DFT results

formula & space group & system & method & remark & result \\
\hline
Mg4Y & I4/m, No. 87 & - & r2SCAN & - & elastic tensor component C16 -20.0 GPa \\
FrCoCl3 & P63/mmc & - & r²SCAN+U+rVV10 & - & separation of the two highest valence bands in the VBM spin channel 0.00 eV \\
GaCo3Ge2 & P6/mmm, No. 191 & - & r2SCAN & - & density ρ 7.90 g/cm3; energy relative to the most stable decomposition products 10 meV atom⁻¹; atomisation energy per atom 4.25 eV per atom; N(E_F) 0.34 per eV per atom \\
ZnHgS2 & Pna21, No. 33 & (210) surface & r²SCAN+rVV10 & - & E_surf 0.46 J/m^2 \\
Zn2Au10Sr & Fmmm, No. 69 & (011) surface & r2SCAN & perhaps lowered by a distortion & E_surf 0.87 J/m^2 \\
Fe2(C2O4)(HPO4)2·2H2O & P-1 & - & r²SCAN+U+rVV10 & - & specific heat at constant volume at 298 K 0.828 J g⁻¹ K⁻¹ \\
Ni2Sb2Te5 & P3m1 & - & r²SCAN+rVV10 & - & density ρ 7.25 g/cm3; energy relative to the most stable decomposition products 51 meV atom⁻¹; atomisation energy per atom 3.26 eV per atom; N(E_F) 0.38 per eV per atom \\
SrBaSF2 & I4mm, No. 107 & - & an estimate of Ce³⁺'s light (r²SCAN+U ΔSCF and a learned potential's force constants) & - & Ce(III) luminescence Stokes shift (est.) 0.15 eV; estimated spectral width of each of the two luminescence bands of trivalent cerium at room temperature 150 meV \\
Mg3BiN & Pm-3m & interstitial N & r²SCAN with HSE06 band edges & - & PL band width W(300 K) for electron capture by the 0 state 0.23 eV \\
Ca2Si5N8 & P21, No. 4 & - & r2SCAN & - & n-type DOS effective mass 0.85 m_0; conduction-band effective DOS at room temperature 2e+19 per cm³; energy distance from the lowest conduction band to the next 0.22 eV; hole mass 2.8 m_0; m_dh* 5.0 m_0; hole effective density of states (Nv) at room temperature 2.8e+20 per cm³ \\
C5H18N2O21Se6V3 & P1, No. 1 & - & r²SCAN+U+rVV10 & - & m_e* 24.00 m_0 \\
AuY2Ge2 & C2/m, No. 12 & - & r2SCAN & - & DOS(E_F) 0.48 per eV per atom \\
Ti2ZrAs & Cmcm, No. 63 & - & r2SCAN & - & computed E_g 0.00 eV \\
ScNbO4 & I41/a & - & r2SCAN & - & splitting of the top two valence bands 0.00 eV \\
VBaNa2Se4 & I-42m, No. 121 & - & r²SCAN+rVV10 & - & formation enthalpy -1.36 eV per atom \\
Ni2SrO4 & P21/m, No. 11 & - & r²SCAN+U & the magnetic order is undecided & maximum local magnetic moment 0.99 Bohr magnetons; magnetization 0.14 T; energy by which FM order is favored over the best competing order -2 meV per magnetic atom \\